First-principles data

| Compound | Symmetry | System | Functional | Remark | Result | observed |
|---|---|---|---|---|---|---|
| Cu₃GeCl₂F₆ | C2/m | - | r²SCAN+U | - | mean Bader effective charge Q_B of Cu 0.93 e; mean Bader effective charge Q_B of Ge 2.79 e; mean Bader effective charge Q_B of Cl -0.53 e; mean Bader effective charge Q_B of F -0.75 e | - |
| Y6MgIn5 | Cmmm | - | r2SCAN meta-GGA | - | R(450 nm) 60 %; R(550 nm) 58 %; R(633 nm) 60 %; R(650 nm) 60 % | - |
| alpha-Fe | - | biaxial ε_∥ = +2%, (110) plane | LDA (VWN) | - | electronic DOS in a window of about ±0.2 eV centered on the Fermi energy 0.991 states/eV per atom; ⟨v_F⟩ 4.056 10⁵ m/s; near-E_F spin polarization 41.79 %; maximum site-projected spin moment 2.120 μ_B | unstrained Fe (Im-3m): ordered moment 2.18 μB (for Fe, spin moment, 3d plus 4s, neutron diffraction) |
| NaGaTeO₅ | C2/c | - | r²SCANh | - | calculated band gap 3.61 eV | - |
| Dy₃CuSnS₇ | P6₃ | - | r2SCAN meta-GGA | - | shear modulus G 31.2 GPa; Young's modulus of elasticity 80.8 GPa; Poisson ratio (ν) 0.29; theoretical density 5.82 g/cm^3; K 64.9 GPa; Ranganathan–Ostoja-Starzewski anisotropy index 0.30 | density 5.9 g/cm³ (hexagonal, X-ray density) |
| LaYRh₂Ga₂ | P3̄m1 | - | r2SCAN meta-GGA | - | 5d-projected electron count per La site in the occupied bands 2.0; occupied La 5d band centre relative to E_F -2.27 eV; 4f-projected electron count per La site in the occupied bands 0.2; occupied La 4f band centre relative to E_F -1.61 eV; 4d-projected electron count per Y site in the occupied bands 2.0; occupied Y 4d band centre relative to E_F -2.60 eV | - |
| C₁₅H₁₂BrNO | P2₁ | - | r²SCAN+rVV10 | - | C44 11.6 GPa; C55 5.5 GPa; C66 3.1 GPa; C15 -0.9 GPa; C25 -1.4 GPa; C35 -0.6 GPa | - |
| BaMn2Ge2 | I4/mmm | - | r2SCAN meta-GGA | - | total solar absorptance of an opaque surface 54 %; VLT (10 nm film) 25 %; width of the photon-energy range with hyperbolic dispersion 0.00 eV; average imaginary part of the interband relative permittivity (800–2500 nm) 13 | - |
| Ga₃Al₃P₂As₄ | P3m1 | - | DFT (PBEsol) | - | formation energy -0.40 eV per atom | - |
| SrB4O7 | Pmn21 | - | r²SCAN shifted to the HSE06 gap | - | long-wavelength refractive index 1.70; high-frequency relative permittivity 2.91; real part of the complex refractive index at 589 nm 1.71; double refraction at long wavelengths 0.003; birefringence at a wavelength of 589 nm 0.003; ν_d 100 | refractive index 1.734 (at 589 nm, least principal value) |
| FeIrCuGa | F4̄3m | - | r2SCAN meta-GGA | - | total magnetic moment per atom 0.79 Bohr magnetons per atom | - |
| C₁₀H₂₈Co₂N₂O₁₈ | P1̄ | - | r²SCAN+U+rVV10 | - | C11 73.3 GPa; C12 17.5 GPa; C13 25.2 GPa; C22 36.4 GPa; C23 23.7 GPa; C33 49.5 GPa | - |
| LaAg6Ga2 | P4/mmm | - | r2SCAN meta-GGA | metallic, and in good metals electrons carry most of the heat | K/G 3.47; longitudinal sound velocity v_L 3.74 km/s; transverse elastic wave velocity v_t 1.71 km/s; average sound velocity 1.92 km/s; Debye temp. 213 K; minimum lattice thermal conductivity κ_min 0.55 W m-1 K-1 | - |
| diamond cubic Si | Fd3̄m | (S_{Si}–Bi_{Si}) defect complex | HSE06 hybrid DFT | - | (+/0) level relative to the valence band maximum 1.04 eV; (+/0) level's depth below the conduction band minimum 0.10 eV | - |
| Ba₂SrMgSe₂S₂ | Pm | superlattice with a 3 + 3 repeat | MACE-MPA-0 (machine-learned potential) | - | formation energy -1.79 eV per atom | - |
| La₅AgTi₂O₇S₅ | Pnma | - | r2SCAN meta-GGA | - | formation energy -2.98 eV per atom | - |
| Sc6YGaO12 | R-3 | - | HLE16 | - | electron effective mass 2.54 m_0 | - |
| Cr₂TiSe₆ | C2/m | - | r²SCAN+SOC | - | orbital moment μ_L of Ti for b-axis magnetisation 0.004 μ_B | - |
| SiPSe | P2₁/c | - | r²SCAN+rVV10 | - | atomic volume 23.5 A^3/atom | - |
| Sc₃NiB₇ | Cmcm | - | r2SCAN meta-GGA | - | B–B nearest-neighbor distance 1.75 Å; minimum nickel–boron bond distance d_min 2.18 Å; minimum scandium–boron bond distance d_min 2.47 Å | - |
| La₂YCuO₆ | P2/m | - | DFT (PBEsol) | - | atomic volume 13.8 A^3/atom | - |
| Y8NiSe3S4 | R-3m | - | r2SCAN meta-GGA | - | main component V_zz of the EFG tensor at Se 3.56 ×10²¹ V/m²; EFG asymmetry parameter η at the Se site 0.65 | - |
| Sm₂Fe₁₂P₇ | P6̄ | - | r2SCAN meta-GGA | - | 5d-projected electron count per Sm site in the occupied bands 2.6; occupied Sm 5d band centre relative to E_F -3.43 eV; 3d-projected electron count per Fe site in the occupied bands 6.8; occupied Fe 3d band centre relative to E_F -2.75 eV; 3p-projected electron count per P site in the occupied bands 3.8; occupied P 3p band centre relative to E_F -5.19 eV | - |
| Zn₂InGaO₅ | P6₃/mmc | - | r2SCAN meta-GGA | - | C11 249 GPa; C12 143 GPa; C13 124 GPa; C33 274 GPa; C44 52.9 GPa | - |
| AlTaO₄ | P2/c | - | r2SCAN meta-GGA | - | atomic volume 10.1 A^3/atom | AlTaO4 (C2/m): volume 11.73 Å³/atom (diffraction) |
| P-4m2 HgCdTe2(112) [zincblende (110)] on P-4m2 CdZnTe2(112) [zincblende (110)], fit 4 | - | - | r²SCAN+rVV10 | not checked against measurements | VBO (HgCdTe₂ − CdZnTe₂) 0.13 eV; CBO (HgCdTe₂ − CdZnTe₂) -0.93 eV | - |
| Cs4Ga2Se5 | P-1 | - | r²SCAN+rVV10 | without LO-TO splitting | highest-frequency Γ mode without LO–TO splitting 278 cm⁻¹ | - |
| GaZrF5 | P21/c | - | r2SCAN meta-GGA | - | Frohlich constant for electrons 9.94; α_h 15.2; average LO phonon energy 44 meV | - |
| Ra₂Cu₂NpSe₅ | C2/m | - | r²SCAN+rVV10 | - | abs(m_spin) on Np (SOC) 2.97 μ_B | - |
| K₂InGa₃I₆ | C2/m | - | r²SCAN+rVV10 | - | main component V_zz of the EFG tensor at K -0.38 ×10²¹ V/m²; EFG asymmetry parameter η at the K site 0.11; unsigned quadrupole coupling constant (QCC) of K 0.547 MHz; K NQR frequency ν_NQR (highest line) 0.274 MHz; main component V_zz of the EFG tensor at In -0.72 ×10²¹ V/m²; EFG asymmetry parameter η at the In site 0.16 | - |
| Y₂Zn₄Ga₃Al | P4̄m2 | - | r2SCAN meta-GGA | - | 4p-projected electron count per Ga site in the occupied bands 3.0; occupied Ga 4p band centre relative to E_F -3.02 eV; 3p-projected electron count per Al site in the occupied bands 2.6; occupied Al 3p band centre relative to E_F -3.63 eV | - |
| Mg₂ZnSeS₂ | Cmc2₁ | V_{Se} | r²SCAN with HSE06 band edges | - | E_ZPL (electron capture, initial charge +1) 1.95 eV; Franck-Condon shift d_FC for capture of an electron by a center of charge +1 1.18 eV; average phonon energy for electron capture in charge state +1 18 meV; lower-bound estimate of the Huang–Rhys parameter S for electron trapping in charge state +1 66.2; classical barrier for nonradiative electron capture in the +1 charge state 0.13 eV; E_em (radiative e⁻ capture, initial charge +1) 0.77 eV | - |